First-principles data

formula	space group	case	theory	calculated VBM–CBM gap [eV]	expt.
ZrSeS	P3̄m1	-	HSE	0.90	band gap 1.46 eV (single crystal, n-type, approximate)
rosiaite-type strontium metaantimonate	-	-	HSE06@PBE	4.70	band gap 5.0 eV (powder, optical)
Li₅Sr₄Ta₇O₂₄	R3	-	HSE	4.81	-
Al2AsSb	P-4m2	at 4 GPa	GW (G0W0 from PBEsol)	1.24	-